{"formula": "half-Heusler TiPdSn", "sg": "F-43m", "xc": "HSE06 + spin-orbit coupling", "undoped Seebeck coefficient (600 K) [μV/K]": -149, "undoped Seebeck coefficient (900 K) [μV/K]": -80}
{"formula": "SbOCl", "sg": "#12", "xc": "r²SCAN + spin-orbit coupling", "valence spin splitting [meV]": 0.00, "valence spin splitting coefficient α [eV Å]": 0.00, "conduction spin splitting [meV]": 0.00, "conduction spin splitting coefficient α [eV Å]": 0.00}
{"formula": "Hf(10-10)/MoSSe monolayer (S side down) contact", "xc": "r²SCAN+rVV10 with HSE06 band edges", "remark": "the sheet didn't stay whole; this method failed a lab check: a barrier's change between two contacts, against spectra", "electron barrier [eV]": 1.21, "hole barrier [eV]": 0.734}
{"formula": "ZrTeS", "sg": "#12", "xc": "r²SCAN+rVV10", "density [g/cm³]": 5.06, "energy above competing phases [meV/atom]": 3, "cohesive energy [eV/atom]": 5.25, "states at Fermi level [per eV per atom]": 0.04}
{"formula": "TaMoFe4", "sg": "#164", "case": "(0001)-plane biaxial strain: -1.2%", "xc": "PBEsol", "remark": "doubtful", "volume [Å³ per atom]": 11.9}
{"formula": "9R-BaRuO3", "xc": "PET-MAD-S 1.6 (machine-learned potential)", "volume [Å³ per atom]": 13.7, "observed": "volume 13.78 Å³/atom (diffraction)"}
{"formula": "Ce3CoSn", "sg": "Pm-3m", "xc": "r2SCAN", "density of states within about 0.2 eV of the Fermi level [states/eV per atom]": 2.213, "spin polarisation near the Fermi level [%]": 70.16, "largest spin moment on one atom [μB]": 0.812}
{"formula": "YSc2S4", "sg": "#63", "xc": "r2SCAN", "density [g/cm³]": 3.59, "energy above competing phases [meV/atom]": 19, "cohesive energy [eV/atom]": 5.70, "states at Fermi level [per eV per atom]": 0.41}
{"formula": "HfV2O6", "sg": "#136", "case": "temperature: 300", "xc": "self-consistent phonons (a learned potential corrected by r²SCAN+U, on DFT's structure as the potential relaxed it when warm)", "anharmonicity σ, without zero-point motion, at 300 K by SCPH in a potential corrected to r2SCAN+U": 0.33}
{"formula": "KNa2BiBr6", "sg": "#146", "xc": "HSE06", "lowest optical phonon at the zone centre (negative if imaginary) [cm⁻¹]": 42.99}
{"formula": "CaMg2Ga10", "sg": "Fmmm", "xc": "r2SCAN", "interband ε2 (3 eV)": 12, "interband ε2 (5 eV)": 2.3}
{"formula": "Ba3(BO3)As", "sg": "#194", "case": "oxygen vacancy (VO)", "xc": "r²SCAN with HSE06 band edges", "remark": "further charges may be stable", "unpaired electrons (charge +2)": 0.00, "unpaired electrons (charge +1)": 1, "unpaired electrons (charge 0)": 0.00}